First-principles data

Ca<sub>2</sub>NF (space group R-3m) / r²SCAN / frequency of the lowest Γ-point optical mode (negative values denote imaginary frequencies): 148.7 cm⁻¹ / isotropically averaged linear thermal expansion coefficient (TEC) at 300 K: 18.77 ×10⁻⁶ K⁻¹ / linear thermal expansion coefficient perpendicular to the c axis at 300 K: 15.83 ×10⁻⁶ K⁻¹ / c-axis coefficient of thermal expansion (CTE) at 300 K: 24.65 ×10⁻⁶ K⁻¹ / Grüneisen parameter at 300 K: 1.777 / isobaric heat capacity at 300 K: 88.88 J/(mol K)
Ba<sub>2</sub>Sb (space group Fm-3m) / r²SCAN / frequency of the lowest Γ-point optical mode (negative values denote imaginary frequencies): 78.43 cm⁻¹ / isotropically averaged linear thermal expansion coefficient (TEC) at 300 K: 13.40 ×10⁻⁶ K⁻¹ / Grüneisen parameter at 300 K: 1.175 / isobaric heat capacity at 300 K: 76.56 J/(mol K) / standard entropy at 298.15 K: 161.16 J/(mol K)
TiPdSi (space group F-43m) / r²SCAN / frequency of the lowest Γ-point optical mode (negative values denote imaginary frequencies): 262.9 cm⁻¹ / isotropically averaged linear thermal expansion coefficient (TEC) at 300 K: 7.138 ×10⁻⁶ K⁻¹ / Grüneisen parameter at 300 K: 1.528 / isobaric heat capacity at 300 K: 67.50 J/(mol K) / standard entropy at 298.15 K: 76.02 J/(mol K)
wurtzite ZnSe (space group P6<sub>3</sub>mc), P = 1 GPa / PET-OMAD-S (machine-learned potential) / frequency of the lowest Γ-point optical mode (negative values denote imaginary frequencies): 51.99 cm⁻¹ / isotropically averaged linear thermal expansion coefficient (TEC) at 300 K: 4.840 ×10⁻⁶ K⁻¹ / linear thermal expansion coefficient perpendicular to the c axis at 300 K: 4.076 ×10⁻⁶ K⁻¹ / c-axis coefficient of thermal expansion (CTE) at 300 K: 6.366 ×10⁻⁶ K⁻¹ / Grüneisen parameter at 300 K: 0.557 / isobaric heat capacity at 300 K: 47.34 J/(mol K) [expt.: ZnSe (F-43m) at ambient pressure: Grüneisen parameter = 0.75 (high-temperature value, thermal expansion), heat capacity = 50 J/(mol K) (298 K, experimental value from handbooks); ZnSe (sphalerite, F-43m) at ambient pressure: linear thermal expansion coefficient = 7.1 10⁻⁶/K, linear thermal expansion coefficient = 7.2 10⁻⁶/K; ZnSe (zinc blende, F-43m) at ambient pressure: linear thermal expansion coefficient = 7.4 10⁻⁶/K]
BeCd2STe2 (space group I-4m2) / PET-OMAD-S (machine-learned potential) / frequency of the lowest Γ-point optical mode (negative values denote imaginary frequencies): 46.89 cm⁻¹ / isotropically averaged linear thermal expansion coefficient (TEC) at 300 K: 6.913 ×10⁻⁶ K⁻¹ / Grüneisen parameter at 300 K: 0.745 / isobaric heat capacity at 300 K: 138.30 J/(mol K) / standard entropy at 298.15 K: 221.82 J/(mol K)
monoclinic Ga<sub>2</sub>S<sub>3</sub> (space group Cc) / PET-OMAD-S (machine-learned potential) / frequency of the lowest Γ-point optical mode (negative values denote imaginary frequencies): 69.58 cm⁻¹ / isotropically averaged linear thermal expansion coefficient (TEC) at 300 K: 16.02 ×10⁻⁶ K⁻¹ / Grüneisen parameter at 300 K: 0.859 / isobaric heat capacity at 300 K: 112.75 J/(mol K) / standard entropy at 298.15 K: 145.05 J/(mol K) [expt.: heat capacity = 112.6 J/(mol K) (monoclinic ordered metal-deficient zinc blende, powder, 298 K, Tian-Calvet and relaxation calorimetry), standard entropy = 34 cal/(mol K) (298 K)]
InBiSe<sub>2</sub> (space group R3m) / PBEsol / frequency of the lowest Γ-point optical mode (negative values denote imaginary frequencies): 51.45 cm⁻¹ / isotropically averaged linear thermal expansion coefficient (TEC) at 300 K: 16.86 ×10⁻⁶ K⁻¹ / Grüneisen parameter at 300 K: 1.251 / isobaric heat capacity at 300 K: 100.04 J/(mol K) / standard entropy at 298.15 K: 199.24 J/(mol K)
ordered PbSe<sub>0.5</sub>Te<sub>0.5</sub> (space group R-3m) / PBEsol / frequency of the lowest Γ-point optical mode (negative values denote imaginary frequencies): 47.82 cm⁻¹ / isotropically averaged linear thermal expansion coefficient (TEC) at 300 K: 18.02 ×10⁻⁶ K⁻¹ / Grüneisen parameter at 300 K: 2.000 / isobaric heat capacity at 300 K: 50.86 J/(mol K) / standard entropy at 298.15 K: 104.46 J/(mol K)